Calculated properties

| Crystal | Symmetry | Case | expt. | Functional | Remark | Highest Γ-point phonon frequency [cm^-1] |
|---|---|---|---|---|---|---|
| Ge5Si3 | R3m | -1.2% uniaxial strain along [11-20] | - | PET-OMAD-S (machine-learned potential) | without LO-TO splitting | 400 |
| ceria (CeO2) | Fm-3m | +4.5% shear strain between [001] and [110] | unstrained CeO2 (cubic fluorite, Fm-3m): highest zone-centre phonon 462 cm⁻¹ (powder, Raman spectroscopy) | PBEsol+D4 | without LO-TO splitting | 442 |